DFT results

Compound, Symmetry, Case, Functional, Remark, Result, expt.
NpSi2, C2/c, -, r²SCAN, -, average DOS within approximately ±0.4 eV of the Fermi level 0.797 states/eV per atom; maximum local spin moment 3.694 μB, -
tetragonal Ba-Al compound BaAl4, I4/mmm, -, r²SCAN, -, main component Vzz of the EFG tensor at Ba 3.08 ×10²¹ V/m²; EFG asymmetry parameter η at the Ba site 0.00; magnitude of the Ba quadrupole coupling constant 17.5 MHz; Ba NQR frequency ν_NQR (highest line) 8.77 MHz, -
monoclinic Rb2Sr2US6 (rubidium strontium uranium sulfide), C2/m, -, HSE06, -, computed E_gap 2.4 eV, -
monoclinic KV3O7 (potassium vanadium oxide), C2/m, -, r2SCAN+U, -, magnetisation μ0M 0.16 T, -
triclinic TlSn2VBr8 (thallium tin vanadium bromide), P-1, -, r2SCAN+U+rVV10, -, VB effective density of states at 300 K 1.5e+20 cm^-3; energy separation to the next valence band of the same spin 0.13 eV; separation of the valence-band edges of the two spin channels 0.08 eV, -
rhombohedral Zn3Al2Te6 (zinc aluminum telluride), R3, -, "MPB, on r2SCAN with the gap of HSE06", -, minimum pitch between two waveguides at 532 nm 460 nm, -
orthorhombic Zn2CdTe3 (zinc cadmium telluride), Cmc21, -, HSE06, -, mean atomic volume 31 Å³/atom, -
monazite-type anhydrous calcium sulfate, P21/c, at 300 K, r²SCAN, -, grain-interior phonon thermal conductivity parallel to a at 100 nm grain size 1.9 W/m·K; lattice thermal conductivity along the b axis within a single 100 nm grain 1.7 W/m·K; κL along c in a single 100 nm grain 1.7 W/m·K, -
tetragonal Ge2Si, I-4m2, -, vdW-DF-cx, -, mean atomic volume 23 Å³/atom, -
silver(111)/copper germanide (001) interface, -, -, r2SCAN+rVV10, -, work of separation (WoS) 2.11 J m⁻²; shortest film–substrate distance 2.63 angstrom; contact potential difference -0.122 eV, -
HoTl(100)/thulium oxysulfide (01-11) interface, -, -, r2SCAN+rVV10, this method failed a lab check: work of separation, work of separation (WoS) 1.96 J m⁻², -
cubic FeCoAlGe (iron cobalt aluminum germanide), F-43m, -, r²SCAN, -, CIE L* 76; a* (CIELAB colour) 3; b* value 6; C*ab 7, -
tetragonal Mn-Pt-Cu compound Mn3Pt12Cu, P4/mmm, -, SevenNet-0 (machine-learned potential), -, elastic constant C44 50.86 GPa; polycrystalline Poisson's ratio ν (Hill average) 0.409; longitudinal acoustic velocity (polycrystalline average) 3.953 km/s; transverse elastic wave velocity in the polycrystal 1.549 km/s; Debye temperature ΘD from the average sound velocity 211.1 K, -
film of α-W(100) on barium zirconate (100), -, -, r2SCAN+rVV10 with HSE06 band edges, this method failed a lab check: a barrier's change between two metals on one substrate, Ec − EF at the interface 1.38 eV; EF − Ev at the interface 3.30 eV, -
orthorhombic PbNb2F11 (lead niobium fluoride), Ibam, -, r²SCAN, -, mean Pb Bader volume 20.2 Å³; mean Nb Bader volume 9.4 Å³; mean F Bader volume 14.7 Å³, -
orthorhombic La-Sc-Hf-Pt compound La2ScHfPt2, Ibam, -, r²SCAN, -, main component Vzz of the EFG tensor at Sc 2.28 ×10²¹ V/m²; EFG asymmetry parameter η at the Sc site 0.36, -
tetragonal YLuTa2O8 (yttrium lutetium tantalum oxide), I-4, -, PBEsol, -, conduction-band effective mass 1.88 m_0, -
amorphous Zr72Fe28, -, -, r²SCAN, a learned potential made the glass, specific mass 6.81 g/cm³, -
triclinic C6H14N4S2, P-1, -, r2SCAN+rVV10, -, conduction-band effective mass 8.30 m_0, -
rhombohedral Sn2SeS3, R-3m, -, r2SCAN+rVV10, -, single-crystal elastic constant C11 128 GPa; single-crystal elastic constant C12 31.8 GPa; single-crystal elastic constant C13 10.5 GPa; single-crystal elastic constant C33 27.5 GPa; single-crystal elastic constant C44 8.0 GPa; single-crystal elastic constant C14 3.3 GPa, -
orthorhombic YMoN3 (yttrium molybdenum nitride), Ama2, -, r²SCAN, -, formation energy relative to the convex hull 34 meV per atom; E_coh 5.90 eV atom⁻¹; volumetric mass density 5.16 g/cm³, -
trigonal AlGaBAs3, P3m1, at 10 GPa, r²SCAN, without LO-TO splitting, ω_max(Γ) 682 cm^-1, -
tetragonal thallium gallium selenide, I4/mcm, negative charge carriers (e⁻), r2SCAN + SOC, "The undoped crystal's own electrons and holes change the coefficient by 10 μV/K or more up to 10¹⁸ per cm³ at 600 K and up to 10¹⁹ at 900 K, and the second set's often at heavier doping and lower temperature too. Those values hang on the gap, and on giving electrons and holes the same relaxation time. r2SCAN usually makes a gap too narrow. HSE06 gives these bands a gap of 0.73 eV", maximum power factor divided by relaxation time at 300 K 3.1 ×10¹⁰ W/(m K² s); maximum power factor divided by relaxation time at 600 K 11 ×10¹⁰ W/(m K² s); maximum power factor divided by relaxation time at 900 K 21 ×10¹⁰ W/(m K² s), -
ZrGeO4, I41/a, -, HSE06, -, bulk modulus K at the HSE06 level 231 GPa; modulus of rigidity from HSE06 99 GPa; E (HSE06) 260 GPa, bulk modulus 238 GPa (high-pressure angle-dispersive powder X-ray diffraction)